Simulation summary

When Pd4AuS (C2/c) is calculated with DFT-r2SCAN, the D(EF) is 0.52 per eV per atom.

When MoCuFeAl (P4mm) is calculated with DFT-HSE06, the calculated band-gap energy is 0.00 eV.

When Au6Sn2Sb (C2/m) is calculated with DFT-r2SCAN, the optical dielectric constant (real part, 633 nm) is -17 and the dielectric loss factor ε″ at 633 nm wavelength is 23.

We ran DFT-r2SCAN on a-Hf0.8Mg0.2O1.31N0.33 on top of GaN (remark: a learned potential made the glass) and found that its density ρ of the insulating film is 8.489 g/cm^3 and its electronic dielectric constant of the gate insulator is 4.577.

When tetragonal Pt2DyGe2 (P4/nmm, tetragonal) is calculated with DFT-r2SCAN, the imaginary part of the interband dielectric function at 0.5 eV is 48, the imaginary part of the interband dielectric function at 0.75 eV is 32, the imaginary part of the interband dielectric function at 1 eV is 27, the imaginary part of the interband dielectric function at 1.25 eV is 21, the imaginary part of the interband dielectric function at 1.5 eV is 18 and the imaginary part of the interband dielectric function at 2 eV is 13.

When Cu2CoMn3(PO4)6 (P1) is calculated with r2SCAN+U, the energy above the convex hull is 57 meV atom⁻¹ and the ρ is 3.65 g/cm^3.

When orthorhombic Pd4Te (Fdd2, orthorhombic) is calculated with DFT-r2SCAN, the N(EF) with SOC is 0.66 per eV per atom.

When a (11-20) slab of trigonal BiSnIn2Au (P3m1, trigonal) (6.8 Å thick layer) is calculated with r2SCAN+SOC, the work function is 4.02 eV.

When monoclinic LaBaBS4 (C2/m, monoclinic) is calculated with DFT-r2SCAN, the CBM effective mass is 0.91 m_0.

When triclinic C30H26I2N6Pd (P-1, triclinic) is calculated with r2SCAN+rVV10, the energy above the convex hull is 247 meV atom⁻¹, the crystal binding energy relative to isolated atoms is 5.01 eV atom⁻¹, the ρ is 2.01 g/cm^3 and the heat of formation with spin-orbit effects included is 0.036 eV atom⁻¹.

We ran DFT-r2SCAN on tetragonal Al2Pt9Mg (P4/mmm, tetragonal) and found that its G-modulus is 93.2 GPa, its E-modulus is 247 GPa, its Poisson's coefficient ν is 0.32, its ρ is 17.1 g/cm^3, its modulus of hydrostatic compression is 232 GPa and its Ranganathan–Ostoja-Starzewski anisotropy index is 0.44.

When orthorhombic CoDyC2 (Amm2, orthorhombic) is calculated with DFT-r2SCAN, the resistivity at 300 K with current parallel to a is 46 μΩ-cm, the ρb(300 K) is 68 μΩ-cm and the electrical resistivity along the c axis at 300 K is 55 μΩ-cm.

When Pt15Zn4Sn (P4/mmm) is calculated with DFT-r2SCAN, the minimum platinum–zinc bond distance d_min is 2.74 Å, the smallest platinum–platinum separation d_min is 2.75 Å and the minimum platinum–tin bond distance d_min is 2.77 Å.

We ran HISS on a neutral silicon-on-carbon antisite in monoclinic Sn2Si5C (Pm, monoclinic) (32-atom supercell) and found that its electronic density of states near the Fermi level (within about 0.4 eV) is 0.111 states/eV per atom.

We ran DFT (LDA) on monoclinic Ca4PrO10B3 (Cm, monoclinic) and found that its unit-cell parameter a is 8.020 Å, its b-axis lattice constant is 15.725 Å, its cell length c is 3.554 Å and its β angle is 101.26 degrees. Experiment gives it a = 8.135, b = 16.067, c = 3.602 Å (295 K, powder XRD, on the paper's own axes).

When cubic Mg23Ce6Si (Fm-3m, cubic) is calculated with DFT-r2SCAN, the Ce 5d PDOS per atom integrated over occupied states is 2.8, the occupied Ce 5d band center relative to the Fermi level is -1.23 eV, the Ce 4f PDOS per atom integrated over occupied states is 1.1, the occupied Ce 4f band center relative to the Fermi level is -0.45 eV, the Si 3p PDOS per atom integrated over occupied states is 3.0 and the occupied Si 3p band center relative to the Fermi level is -1.49 eV.

We ran vdW-DF-cx on ZrRh2Li (P4/mmm) and found that its electronic density of states near the Fermi level (within about 0.2 eV) is 0.442 states/eV per atom and its Fermi-surface average of vF is 5.107 10⁵ m/s.

When monoclinic Fe6Mn6Zr (Cm, monoclinic) is calculated with DFT-r2SCAN, the mean net atomic charge of Zr from Bader analysis is 1.53 e, the mean net atomic charge of Mn from Bader analysis is 0.14 e and the mean net atomic charge of Fe from Bader analysis is -0.39 e.

When orthorhombic AgY2 (Cmcm, orthorhombic) is calculated with DFT-r2SCAN, the ⟨V_Bader⟩(Y) is 22.3 Å³ and the ⟨V_Bader⟩(Ag) is 33.9 Å³.

We ran DFT-r2SCAN on monoclinic MoBiO4Br (C2/m, monoclinic) and found that its CBM effective mass is 1.60 m_0.

We ran r2SCAN+rVV10 on monoclinic C3H12BiCl3N6S3 (Cc, monoclinic) and found that its electron m* at 7° relative to [101] is 1.4 m_0, its effective electron mass in the b direction is 2.6 m_0 and its electron m* at 25° relative to [10−1] is 3.7 m_0.

We ran r2SCAN+rVV10 on orthorhombic MgY3C3 (Pmma, orthorhombic) and found that its imaginary part of the interband dielectric function at 3 eV is 8.6 and its imaginary part of the interband dielectric function at 5 eV is 5.2.

When orthorhombic La3SbAs2 (Immm, orthorhombic) is calculated with r2SCAN+rVV10, the heat of formation is -1.71 eV atom⁻¹.

We ran PET-OMat-S (machine-learned potential) on tetragonal ZnIr2Zr (P4/mmm, tetragonal) and found that its softest optical mode frequency at q = 0 (negative if unstable) is 115.4 cm⁻¹.

We ran DFT-r2SCAN on trigonal Al12CaSi4O27 (P-3, trigonal) and found that its vibrational frequency with the highest IR intensity is 557 cm⁻¹, its band strength A of the most intense IR absorption is 5368 km/mol, its sum of IR intensities is 36529 km/mol and its highest LO frequency of the IR-active modes is 1054 cm⁻¹.

We ran DFT-HSE06 on tetragonal InPt2Zr2Sb (I-42d, tetragonal) and found that its calculated Eg^dir is 1.27 eV, its calculated energy gap including spin-orbit interaction is 1.16 eV and its calculated spin-orbit-corrected direct band-gap energy is 1.16 eV.

When a carbon dopant on a bismuth site in monoclinic BiCa2F (P21/c, monoclinic) is calculated with r2SCAN+rVV10 with HSE06 band edges (remark: further charges may be stable), the zero-phonon energy for electron capture at a centre of charge 0 is 1.09 eV, the relaxation energy for electron capture in charge state 0 is 0.38 eV, the mean phonon energy of the q → q − 1 electron-capture transition with q = 0 is 29 meV, the HR factor S, lower limit (e⁻ capture, charge state 0) is 13.1, the classical electron capture barrier for charge state 0 is 0.33 eV and the PL band maximum ħω_max for radiative capture of a CBM electron in charge state 0 is 0.71 eV.

When Ge3C (R-3m) is calculated with PET-OMat-S (machine-learned potential), the volume per atom is 18.0 Å³ per atom.

We ran r2SCAN+rVV10 with HSE06 band edges on Si3N4(10-10) (P31c) grown on ZnS(110) (F-43m) and found that its VBO (Si3N4 relative to ZnS) is -0.50 eV and its CBO (Si3N4 relative to ZnS) is 2.24 eV.

We ran r2SCAN+rVV10 on triclinic C18H18O4 (P-1, triclinic) and found that its volume per atom is 8.8 Å³ per atom. In experiments on it, the volume is 9.37 Å³/atom (190 K, diffraction).

When tetragonal AlCuTe2 (I-42d, tetragonal) is calculated with r2SCAN+rVV10, the bulk modulus K is 59 GPa.

When rhombohedral Al3CuNbTi (R3m, rhombohedral) is calculated with DFT-PBEsol, the heat of formation is -0.39 eV atom⁻¹.